Computed values

Tl2SeO3 [P-3] was studied in r2SCAN+rVV10, where its hole mass in the heaviest direction equals 1.67 mₑ, its holes' distance to the next band at their edge equals 0.62 eV, its electrons' least distance to the next band, among the states near their edge equals 0.37 eV, its holes' least distance to the next band, among the states near their edge equals 0.52 eV, its mean mass of the heavier carrier equals 0.79 mₑ and its ratio of the heavier carrier's mean mass to the lighter one's equals 1.10.

Within r2SCAN+rVV10, Tl2CdSnTe4 [I-42m, No. 121] is found to have a formation energy of -0.38 eV per atom.

Within VASP (PBEsol with hybrid band edges), GaAs grown in a hydrogen ambient (10^−2 bar, 1000 °C, anion share 0.8) with Zn at a doping level of 10^20.5 cm⁻³ and given a post-growth anneal at 500 °C is found to have a log10 of the holes per cm³ of 20.32, a log10 of the solubility per cm³ of 20.49 and a supersaturation of 0.00305 eV.

Within BEEF-vdW, SrBeSi [P-6m2, No. 187] (compare: mixture) is found to have a formation energy in BEEF-vdW of -0.254 eV per atom, a spread of the formation energy over BEEF-vdW's ensemble of 0.125 eV per atom, a spread of the energy above the mixture of its competing phases of 76 meV per atom and a share of the ensemble in which it lies below the mixture of its competing phases of 23 %.

Within r²SCAN, B2 ScRu [Pm-3m] is found to have a formation energy of -0.56 eV per atom. Measurements on it find a formation enthalpy of -89 kJ/mol (by direct synthesis calorimetry).

Within PBEsol+D3(BJ), Ag2AuGe [F-43m] (on the lattice of Li2AuGe) is found to have a density of states within about 0.2 eV of the Fermi level of 0.232 states/eV per atom and a mean Fermi velocity of 9.062 10⁵ m/s.

Within rev-vdW-DF2, BN [P-6m2] (-4.5% biaxial strain in the (0001) plane) (remark: doubtful) is found to have a hole mass (harmonic mean over directions) of 0.854 m_e.

Within PBEsol, AgCl (silver(I) chloride) [P63mc, No. 186] (remark: doubtful) is found to have a mean electronic relative permittivity of 4.181 and a long-wavelength refractive index (mean over directions) of 2.045. In experiments on AgCl (Fm-3m), the refractive index is 2.0965 (at 500 nm, 297.05 K). In experiments on AgCl (NaCl type, Fm-3m), the electronic permittivity is 4 (infrared reflectivity oscillator fit).

Within r²SCAN, Y8Rh3Si8 [Pm, No. 6] is found to have a largest atomic moment of 0.25 μB, a magnetisation of 0.06 T, a size of the spin polarisation at Fermi level of 31 % and a lead of parallel spins over the best other order of 7 meV per magnetic atom.

An atomically thin sheet of InS (indium monosulfide) was studied in MACE-MPA-0 (machine-learned potential), where its lowest optical phonon at the zone centre (negative if imaginary) equals 47.93 cm⁻¹.

NaHF2 [R-3m] was studied in r²SCAN, where its density equals 2.22 g/cm³, its energy above competing phases equals -31 meV/atom and its cohesive energy equals 3.68 eV/atom. Experiment gives it a density of 2.14 g/cm³.

Within PBEsol, Heusler ScPd2Sn [Fm-3m, No. 225] is found to have a bulk modulus of 142 GPa.

LiIr3 [P63/mmc] was studied in r²SCAN, where its magnetic moment equals 0.30 μB per atom.

Within HSE06, Li2AuP [Pnma, No. 62] is found to have a formation energy of -0.65 eV per atom.

Within r2SCAN+rVV10, Y3Cu2Ge2O4 [I4/mmm, No. 139] is found to have a density of 5.97 g/cm³, an energy above competing phases of 229 meV/atom, a cohesive energy of 5.94 eV/atom and a states at Fermi level of 0.15 per eV per atom.

MoAl3 [Immm, No. 71] (no spin) was studied in r²SCAN, where its theoretical band gap equals 0.00 eV. In experiments on MoAl3 (phase not stated), the band gap is 0 eV (metallic, no gap).